| Formula | Symmetry | Case | expt. | Functional | Remark | Result |
|---|---|---|---|---|---|---|
| orthorhombic AlO4W | Cmmm | - | AlO4W (C2/m): density = 7.69 g/cm³ (single crystal) | r2SCAN | - | lattice constant a 6.333 Å; lattice constant b 6.636 Å; lattice constant c 2.827 Å; density 7.682 g/cm³; mean distance to the nearest neighbour 1.896 Å; shortest distance from Al to its first shell of neighbours 1.894 Å |
| tetragonal Au4CuTa | P4/mmm | - | - | r2SCAN | - | colour CIELAB (L*) 83; colour CIELAB (a*) 3; colour CIELAB (b*) 13; colour CIELAB (C*) 13 |
| K3UPu2S6 | C2/m | - | - | r2SCAN+rVV10 | - | other spins edge below the valence band top 2.51 eV; other spins edge above the conduction band bottom 0.79 eV |
| monoclinic Al12Mg16Si | Cm | - | - | r2SCAN | - | volume 19.5 Å³ per atom |
| tetragonal Ag3CuSc4 | P4/mmm | - | - | r2SCAN | - | reflectance (450 nm) 36 %; reflectance (550 nm) 33 %; reflectance (633 nm) 45 %; reflectance (650 nm) 47 % |
| monoclinic Br2I4Rb2Tc | C2/m | - | - | r2SCAN+rVV10 | - | bulk over shear modulus 2.21; longitudinal sound speed 2.28 km/s; transverse sound speed 1.21 km/s; mean sound speed 1.36 km/s; Debye temperature 121 K; minimum lattice thermal conductivity 0.24 W/(m K) |
| monoclinic P2Rb3S8Sm(10-2) surface | P21 | top layer S, then 2 S | - | r2SCAN+rVV10 | - | outer atoms move out from slab middle (S) 0.15 Å |
| cubic OTi4 | Pm-3m | - | - | HSE06 | - | lowest optical phonon at the zone centre (negative if imaginary) 175.8 cm⁻¹ |
| tetragonal LaMn2P2 | I4/mmm | - | - | r2SCAN | - | net magnetic moment 0.00 μB per atom |
| CsBaZnBr5 | C2/c | - | - | r2SCAN+rVV10 shifted to the HSE06 gap | - | refractive index at long wavelengths 1.70; electronic permittivity 2.89; refractive index at 589 nm 1.73; birefringence at long wavelengths 0.024; birefringence at 589 nm 0.026; Abbe number 33 |
| amorphous Al0.3Mg0.28Si0.27Zr0.15OxNy (N/(N+O) = 0.5) | - | - | - | r2SCAN+rVV10 | a learned potential made the glass | density 3.408 g/cm³; Young's modulus 149.729 GPa; mean coordination of the cations 4.467; mean bond length 1.941 Å; formation energy -2.180 eV/atom |
| triclinic FeSc2 | P-1 | - | - | r2SCAN | - | density 4.07 g/cm³; energy above competing phases 108 meV/atom; cohesive energy 4.21 eV/atom; states at Fermi level 0.64 per eV per atom |
| rhombohedral C4MgO12Zn3 | R-3 | - | - | r2SCAN | - | field gradient Vzz (Mg) -0.50 ×10²¹ V/m²; field gradient's asymmetry (Mg) 0.00; quadrupole coupling size (Mg) 2.39 MHz; highest NQR line (Mg) 0.717 MHz |
| orthorhombic Al2O4Sn | Ama2 | - | - | r2SCAN | - | net magnetic moment 0.00 μB per atom |
| tetragonal triiron boride | I-4 | - | - | r2SCAN | - | volume 9.8 Å³ per atom |
| Ti3C2N | Immm | - | - | r2SCAN | - | unscreened plasma energy of free electrons 5.38 eV; least unscreened plasma energy over polarisations 5.13 eV; lowest plasmon 12.14 eV; sunlight absorbed by an opaque piece 51 %; daylight through a 10 nm film 38 %; width of hyperbolic range 0.00 eV |
| tetragonal ZrS (001) grown on rhombohedral SrCN2 (01-12), coincidence cell 2 | - | - | - | r2SCAN+rVV10 | - | shortest distance across 2.34 Å; interface dipole 1.10 eV |
| monoclinic GeSe5Y6 | C2/m | - | - | r2SCAN | - | elastic constant (C11) 137 GPa; elastic constant (C12) 42.0 GPa; elastic constant (C13) 57.6 GPa; elastic constant (C22) 136 GPa; elastic constant (C23) 58.6 GPa; elastic constant (C33) 119 GPa |
| hexagonal O11SrTa4(10-10) surface | P6322 | top layer 2 O, then 2 O and 2 Ta | - | r2SCAN | - | surface energy 1.33 J/m² |
| monoclinic Ag3F6Ni | P21/c | - | - | r2SCAN+U | - | nearest neighbours (Ni–F) 1.96 Å; nearest neighbours (Ag–F) 2.12 Å |
| LiNbO3-type zinc tin trioxide | - | V_O (q = 0) center, O-rich chemical potentials | - | r2SCAN | - | formation energy 4.32 eV |
| Cd3HgO4 | P2/m | - | - | rVV10 | - | calculated band gap 0.00 eV |
| cubic AlBiNb6 | Pm-3 | same cell size and shape as Nb6InBi | - | MACE-MPA-0 (machine-learned potential) | without LO-TO splitting | highest zone-center phonon frequency 183 cm⁻¹ |
| GdNi | Cmcm | - | a = 3.778, b = 10.365, c = 4.221 Å (diffraction, on the paper's own axes) | AM05 | - | lattice constant a 3.675 Å; lattice constant b 10.163 Å; lattice constant c 4.177 Å |
| SrLaCoO4 | I4mm | - | - | r2SCAN+U | - | density 6.53 g/cm³ |
| monoclinic PdS6Ta2 | C2/m | p-type conduction | - | r2SCAN with spin–orbit coupling | The undoped crystal's own electrons and holes change the coefficient by 10 μV/K or more up to 10²⁰ per cm³ at 300 K, up to 10²⁰ at 600 K and up to 10²⁰ at 900 K, and the second set's often at heavier doping and lower temperature too. Those values, of which some even have their sign reversed, hang on the overlap, and on giving electrons and holes the same relaxation time. r2SCAN can close a real gap. HSE06 gives these bands a gap of 0.32 eV | Seebeck coefficient at 900 K (doping 1e+18 per cm³) -7 μV/K; Seebeck coefficient at 900 K (doping 1e+19 per cm³) -5 μV/K; Seebeck coefficient at 900 K (doping 1e+20 per cm³) 16 μV/K; Seebeck coefficient at 900 K (doping 1e+21 per cm³) 29 μV/K |
| tetragonal AgCd2Fe | P4/mmm | - | - | PBEsol | - | elastic constant C12 46.23 GPa; elastic constant C13 96.50 GPa; elastic constant C33 127.3 GPa; elastic constant C44 56.43 GPa; largest spin moment on one atom 2.584 μB; Poisson's ratio (Hill average) 0.366 |
| Ir (111)/ZrO2 (001) (tetragonal zirconia structure) interface | - | - | - | r2SCAN+rVV10 with HSE06 band edges | - | electron barrier 1.95 eV |
| hexagonal CoGa4RuSc3 | P-6 | - | - | r2SCAN | - | bulk modulus 113 GPa |
| trigonal Ge5Sn | P3m1 | - | - | PET-OMat-S (machine-learned potential) | - | volume 26.0 Å³ per atom |
| L12 Fe3Ga | - | - | - | r2SCAN | - | net magnetic moment 1.82 μB per atom |
| triclinic O6Sb2TiZn | P1 | - | - | r2SCAN | - | bulk modulus 60 GPa |